DFT results

monoclinic ZrO₂ (P2₁/c), La_Zr–Ti_Zr center / HSE06 (remark: the host may rearrange around La_Zr–Ti_Zr(+1)) / net spin moment (charge +1): 2 μB
GaCo₂ (Pnma) / r2SCAN / bulk modulus: 163 GPa
orthorhombic Sb₂Se₃(100) on top of orthorhombic AlInN₂(100) [wurtzite (11-20)] / r2SCAN+rVV10 with HSE06 band edges / valence offset (film less substrate): 1.48 eV / conduction offset (film less substrate): 0.31 eV
Al₄NPAs₂ (P4̄2m), ε_biax = -1% in the (001) plane / PBEsol / lowest optical phonon at the zone centre (negative if imaginary): 98.74 cm⁻¹
hexagonal InFeO₃ / r2SCAN+U / electron density of states mass: 4.2 m_e / effective density of conduction states at 300 K: 2.2e+20 per cm³ / distance to the next conduction band of its spin: 0.00 eV / hole mass: 5.9 m_e / hole density of states mass: 7.4 m_e / effective density of valence states at 300 K: 5.1e+20 per cm³
AuPbTl₂Br₆ (P1̄) / HSE06 / calculated band gap: 0.79 eV
SnB12Cl12 (R3) / r2SCAN / density: 2.05 g/cm³ / energy above competing phases: -90 meV/atom / cohesive energy: 4.55 eV/atom
FrNiNbO2F4 (C2) / r2SCAN+U / electrons per atom (filled shells, Ni 3d): 8.1 / band centre from the valence band top (filled shells, Ni 3d): -1.78 eV / electrons per atom (filled shells, Nb 4d): 2.4 / band centre from the valence band top (filled shells, Nb 4d): -3.75 eV / electrons per atom (filled shells, O 2p): 4.8 / band centre from the valence band top (filled shells, O 2p): -2.02 eV
zinc-blende SiGe (F-43m), B on Si's site next to interstitial F, an ordered alloy / HSE06 (remark: B_Si–F_i(0) can rearrange into a lower defect; B_Si–F_i can rearrange into a lower defect; B_Si(-1) can rearrange into a lower defect; F_i can rearrange into a lower defect) / binding energy (positive if they attract) (Fermi level at mid-gap): 0.16 eV / binding energy (positive if they attract) (between neutral defects): 1.26 eV
Ta2SnS4Se2 (P3m1), +1.2% biaxial strain in the (0001) plane / OFR2 / density of states within about 0.2 eV of the Fermi level: 0.697 states/eV per atom
Ti₃GeC (Pnma) / r2SCAN / mean Bader basin volume (Ti): 10.7 Å³ / mean Bader basin volume (Ge): 23.4 Å³ / mean Bader basin volume (C): 13.3 Å³
Mg₂SrNSb (P4/mmm) / PBEsol (remark: doubtful: the cell and its end members may not have kept one structure) / energy of mixing from Sr3NSb and Mg3NSb in the Pm-3m structure: 93.33 meV/atom
Heusler SnMnRh₂ / r2SCAN / site moments (Rh): 0.52 μB / site moments (Mn): 4.01 μB
Cu₅Pt₃ (I4̄m2) / LDA (remark: doubtful: it includes the strain energy of another functional's geometry) / formation energy: -0.09 eV/atom
Ti2NbIn (Fm-3m) / PBEsol / elastic Debye temperature: 339.8 K
YNaTe₄O₁₀ (P4₂/nbc) / vdW-DF-cx / volume: 16.7 Å³/atom [observed: volume = 16.82 Å³/atom (298 K, diffraction)]
K4ZnF6 (R-3c) / r2SCAN / electron effective mass: 0.56 m_e
AlCu₂Ti (P6₃/mmc), +1.5% biaxial (0001) strain at constant perpendicular cell length / revTPSS / density of states within about 0.2 eV of the Fermi level: 0.430 states/eV per atom
Ga5As3Se3 (Pmm2), N on Se's site, site 2h at 0.5 0.35 0.28 / r2SCAN+rVV10 with HSE06 band edges (remark: further charges may be stable) / unpaired electrons (charge 0): 1 / unpaired electrons (charge -1): 0.00
diamond(111) contacted by V₂AlC / r2SCAN with HSE06 band edges (remark: this method failed its lab check) / electron barrier: 4.27 eV / hole barrier: 1.03 eV
TeCl₃ (Cm), under 2 GPa pressure / r2SCAN+D3(BJ) / lowest optical phonon at the zone centre (negative if imaginary): 54.38 cm⁻¹
MoRh2 (P63/mmc) / HSE06 / formation energy: -0.09 eV/atom
C11H14N2O2 (C2/c) / r2SCAN+rVV10 shifted to the HSE06 gap / refractive index at long wavelengths: 1.63 / electronic permittivity: 2.67 / refractive index at 589 nm: 1.65 / birefringence at long wavelengths: 0.149 / birefringence at 589 nm: 0.156 / Abbe number: 55
ZrSc₅N₄ (C2/m) / r2SCAN / permittivity at 633 nm (ε1): -1.6 / permittivity at 633 nm (ε2): 11
FrBr (Fm3̄m) / r2SCAN+rVV10 / electrons per atom (filled shells, Br 4p): 5.8 / band centre from the valence band top (filled shells, Br 4p): -0.30 eV
IrRhY₂Te₂ (I4̄2d), temperature: 300 / Boltzmann equation in PET-MAD, on a structure that the potential relaxed and DFT didn't / share of the lattice thermal conductivity that is tunnelling between modes at 300 K by the Boltzmann equation in a learned potential: 6.59 % / share of the heat-carrying phonons' scattering that is by four-phonon collisions at 300 K by the Boltzmann equation in a learned potential: 4.7 % / free path beyond which half of the heat is carried at 300 K by the Boltzmann equation in a learned potential: 39.8 nm / lattice thermal conductivity along a at 300 K by the Boltzmann equation in a learned potential: 2.60 W/(m K) / lattice thermal conductivity along b at 300 K by the Boltzmann equation in a learned potential: 2.60 W/(m K) / lattice thermal conductivity along c at 300 K by the Boltzmann equation in a learned potential: 2.46 W/(m K)
Ca₂SrP₂ (P3̄m1), La_Sr defect, at the defect's most favorable μ limit / r2SCAN+rVV10 with HSE06 band edges / formation energy with Fermi level in mid gap: -0.22 eV
MgNa₂Po₂ (Ibam) / r2SCAN+rVV10 / energy above hull: 0.0 meV/atom / cohesive energy: 2.66 eV/atom / density: 4.97 g/cm³ / formation energy with spin-orbit coupling: -0.786 eV/atom
ScNb6Sn6 (P6/mmm) / r2SCAN / unscreened plasma energy of free electrons: 2.34 eV / least unscreened plasma energy over polarisations: 2.23 eV / lowest plasmon: 15.70 eV / sunlight absorbed by an opaque piece: 44 % / daylight through a 10 nm film: 26 % / width of hyperbolic range: 0.00 eV
Eu₂GeO₇C (P1̄) / r2SCAN / effective density of valence states at 300 K: 3.2e+20 per cm³ / distance to the next valence band of its spin: 0.02 eV / distance to the valence top of the other spin: 0.15 eV
VGa₂CoTe₆ (C2) / r2SCAN+rVV10 / formation energy: -0.31 eV/atom
Y2MgInC (P4/mmm) / r2SCAN / states at the Fermi level per eV per atom of its element (Y 4d): 0.65 / states at the Fermi level per eV per atom of its element (In 5s): 0.026 / states at the Fermi level per eV per atom of its element (In 5p): 1.02 / states at the Fermi level per eV per atom of its element (C 2p): 0.48